r²SCAN run on ThMnNi4 [P63mc, No. 186] finished: net moment = 0.88 μB/atom
a calculation of effective masses (r²SCAN on HSE06's structure, without spin-orbit coupling) run on ilmenite-type CaPbO3 [R-3] finished: hole mass in the lightest direction = 3.62 mₑ, hole mass in the heaviest direction = 8.98 mₑ, holes' distance to the next band at their edge = 0.19 eV, least vertical distance from the electrons' band to the next, near its edge, in r2SCAN = 2.49 eV, holes' least distance to the next band, among the states near their edge = 0.00 eV
PBE run on rock-salt rubidium fluoride finished: shear modulus (Hill average) = 13.16 GPa, Young's modulus (Hill average) = 33.52 GPa, elastic constant C11 = 48.84 GPa, elastic constant C12 = 12.61 GPa, elastic constant C44 = 10.60 GPa; vs experimental value: shear modulus = 12.84 GPa (rock salt, 295 K, Hill average of single-crystal constants, ultrasonic pulse), Young's modulus = 33.35 GPa (NaCl structure, polycrystal, 298 K, Voigt-Reuss-Hill average of single-crystal constants, from single-crystal elastic constants), C11 = 55.2 GPa (NaCl type, single crystal, 298 K), C12 = 12.5 GPa (rock salt, single crystal), C44 = 9.25 GPa (rocksalt)
PBE run on Lu3O4Br [Cmcm, No. 63] finished: net moment = 0.00 μB/atom
r²SCAN with spin-orbit coupling run on La4Bi2O6(SO4)Se2 [Pc] finished: spin splitting at the valence edge in r2SCAN = 90 meV, Rashba coefficient of the valence edge in r2SCAN = 1.62 eV Å, share of the valence edge's spins on one axis in r2SCAN = 94 %, overall share of the valence edge's spins on one axis in r2SCAN = 94 %, spin splitting at the conduction edge in r2SCAN = 123 meV
optB88-vdW run on MgZn2SSe2 [I-4m2, No. 119] finished: hole mass (harmonic mean over directions) = 0.374 m_e
r²SCAN+U run on romanechite-type Na2Mn5O10 finished: density = 4.20 g/cm³, energy above competing phases = 15 meV/atom
PBE+D3(BJ) run on FeOCl-type titanium nitride iodide, sheet, 3-layer-thick film finished: cleavage energy = 0.33 J/m2
r²SCAN run on ordered AlSb0.5P0.5 [R-3m, No. 166] finished: density of states within about 0.2 eV of the Fermi level = 0.332 states/eV per atom, mean Fermi velocity = 9.022 10⁵ m/s, Drude plasma energy (mean over directions) = 6.386 eV, Drude plasma energy (in the basal plane) = 6.685 eV, Drude plasma energy (along c) = 5.742 eV, resistivity times mean free path, ρλ (mean over directions) = 12.35 10⁻¹⁶ Ω m²
r²SCAN run on KCd3InO5 [P2/m] finished: shear modulus = 49 GPa, Young's modulus = 131 GPa
r²SCAN run on Cu3Cd2Sn [P63/mmc, No. 194] finished: density = 8.97 g/cm³, states at Fermi level = 0.22 per eV per atom
r²SCAN run on β-MoB2 [R-3m], (11-20) surface, 6.0 Å film finished: calculated band gap = 0.00 eV; vs experimental value: bulk MoB2 (hexagonal, P6/mmm): band gap = 0 eV (metallic, no gap)
HSE06 run on NaCuSe [P63/mmc] finished: energy of formation = -0.78 eV/atom
DD-RSH-CAM with spin-orbit coupling run on Rb2GeSe3 [C2/m, No. 12] finished: calculated excess of the least direct gap over the band gap by DD-RSH-CAM = 0.10 eV
PBE run on BiO2 [Fm-3m], (331) surface (remark: perhaps lowered by a distortion) finished: surface energy = 0.29 J/m2
PBE run on W2Ru5SnB2 [P4/mbm, No. 127] finished: density = 12.70 g/cm³, energy above competing phases = 46 meV/atom, cohesive energy = 6.77 eV/atom, states at Fermi level = 0.42 per eV per atom
LAK run on AgMo3 [P4/mmm] (remark: doubtful: it includes the strain energy of another functional's geometry) finished: energy of formation = 0.60 eV/atom
PBEsol run on Li2AlGaTe4 [I-4, No. 82] finished: hole mass (harmonic mean over directions) = 0.378 m_e, shear modulus (Hill average) = 12.33 GPa, Young's modulus (Hill average) = 32.50 GPa, highest zone-centre vibration of the computed cell = 323.7 cm⁻¹, energy of mixing from LiGaTe2 and LiAlTe2 in the I-42d structure = 0.738 meV/atom, Poisson's ratio (Hill average) = 0.318
DD-RSH-CAM with spin-orbit coupling run on beta-thallium tellurite finished: calculated excess of the least direct gap over the band gap by DD-RSH-CAM = 0.11 eV
PBE run on BaCrTeSe [P21/m, No. 11] finished: volume = 31.8 Å³/atom
PET-OMAD-S (machine-learned potential) run on TiTaVAl5 [P4/mmm] finished: shear modulus (Hill average) = 73.80 GPa, Young's modulus (Hill average) = 184.1 GPa, elastic constant C11 = 181.4 GPa, elastic constant C12 = 112.3 GPa, elastic constant C13 = 78.22 GPa, elastic constant C33 = 192.9 GPa
r²SCAN run on Sc2SeN [P4/mmm, No. 123] (remark: doubtful) finished: density of states within about 0.4 eV of the Fermi level = 0.284 states/eV per atom
PBEsol run on L10 AuCu finished: elastic constant C13 = 167.9 GPa, elastic constant C33 = 181.2 GPa, elastic constant C44 = 79.15 GPa, Poisson's ratio (Hill average) = 0.402, longitudinal speed of sound in a polycrystal = 3.824 km/s, transverse speed of sound in a polycrystal = 1.546 km/s
r²SCAN run on ZrNiSiH [P3m1, No. 156] finished: phonon-limited resistivity at 300 K along the best direction in r2SCAN = 46.89 μΩ cm, ratio of the highest to the lowest resistivity by direction in r2SCAN = 1.31, phonon-limited resistivity at 77 K by Ziman's formula in r2SCAN = 10.72 μΩ cm, rise of the phonon-limited resistivity with temperature at 300 K = 0.36 % per K, Drude lifetime of the electrons at 300 K in r2SCAN = 4.4 fs, plasma energy in r2SCAN = 4.48 eV
r²SCAN run on lithium sodium carbonate (NaLiCO3) [C2/m, No. 12] finished: volume = 9.5 Å³/atom; vs experimental value: NaLiCO3 (P1): volume = 10.78 Å³/atom (295 K, diffraction)
GFN1-xTB (tight binding) run on wurtzite silicon carbide, (0001) in-plane biaxial strain of -1.5% finished: volume = 11.0 Å³/atom; vs experimental value: unstrained SiC (P63mc): volume = 10.34 Å³/atom (diffraction)
r²SCAN+rVV10 run on CsLi2Cl3 [Cmcm, No. 63] finished: net moment = 0.00 μB/atom
r²SCAN run on Nb2W [Cmme, No. 67] finished: logarithmic mean energy of the phonons that couple in r2SCAN = 14.7 meV, London penetration depth without defects in r2SCAN = 38 nm, coherence length without defects in r2SCAN = 40 nm, spread of the superconducting gap over the Fermi surface in r2SCAN = 54 %, product of λ and the phonons' mean square energy in r2SCAN = 314 meV²
r²SCAN run on NaLiB12C2 [Pm, No. 6] finished: energy of formation = -0.19 eV/atom
PBEsol run on YTeF [R-3m, No. 166] finished: volume = 23.6 Å³/atom
AM05 run on LiAuCu [Imma, No. 74], Al(Li), 12.5% Al-doped finished: density of states within about 0.4 eV of the Fermi level = 0.315 states/eV per atom
PBE+D3(BJ) run on alpha-beryllium iodide [Ibam, No. 72] finished: calculated band gap = 3.79 eV